Simulation summary

Compound  Symmetry  Functional  Volume [Å³ per atom]  lab value
YNi2  Fd-3m  r2SCAN meta-GGA  15  volume = 15.04 Å³/atom (diffraction)